First-principles data

rutile niobium dioxide (space group P4₂/mnm); DFT (r2SCAN); photon-energy span of the optically clear window above the lowest-lying plasmon mode: 0.72 eV; width of the energy window where the principal components of Re ε differ in sign: 1.36 eV; CIELAB chroma C*ab: 4; CIE L*: 65; a* (+ red, − green): 0.00; b* (yellowness/blueness): 4
TlInTe₂ (thallium indium ditelluride) (space group I4̄2d); DFT (r2SCAN); volumetric mass density: 6.17 g/cm³; energy relative to competing phases: 79 meV atom⁻¹
paraguanajuatite (bismuth selenide), ultrathin sheet, 3 layers; PET-OMAD-S+D3(BJ) (machine-learned potential); cleavage energy Ecl: 0.6 J/m^2
SbSCl (antimony sulfochloride) (space group Pm); r2SCAN+D4; computed Kane energy at the minimum direct band gap: 0.99 eV
CsScSnSe₄ (space group Pm); r2SCAN+rVV10; polar well depth: -5.0 meV atom⁻¹; barrier height ΔE for switching the polarization from +P to −P: 3.9 meV atom⁻¹
orthorhombic potassium aluminate, ion: K, by: vacancy, directions: 1; a learned potential (on structures that it relaxed and DFT didn't); K vacancy migration barrier along the lowest-energy path (machine-learning potential): 0.11 eV
GdNi₃Sn₂ (space group P6/mmm); DFT (PBE); volume per atom: 18 Å^3/atom
α-molybdenum diboride, at 15 GPa; DFT (PBEsol); density of states within about 0.2 eV of the Fermi energy: 0.459 states/eV per atom; average Fermi velocity: 6.850 10⁵ m/s; shear modulus (VRH average): 192.1 GPa; Young's modulus (Voigt–Reuss–Hill average): 493.1 GPa; stiffness matrix element C11: 696.7 GPa; stiffness matrix element C12: 178.7 GPa; vs experimental value: MoB2 (phase not stated) at ambient pressure: Young's modulus = 569 GPa
Tl₂Ag₃InTe₄ (space group P3̄m1); r2SCAN+rVV10; heat of formation: -0.2 eV/atom
GaAl₃O₆ (space group Cm); hybrid DFT (HSE06); computed min. direct gap: 5.86 eV; vs experimental value: GaAl3O6 (alloy, R-3c): band gap = 7.88 eV (film, XPS energy-loss onset)
Cs₂TlBiF₆ (space group Fm3̄m); r2SCAN+rVV10; magnetic moment: 0.0 μ_B/atom
InB₂N₂P (space group P3m1); DFT (PBEsol); wavenumber of the lowest-lying optical phonon at the Brillouin zone centre (negative if imaginary): 49.17 cm-1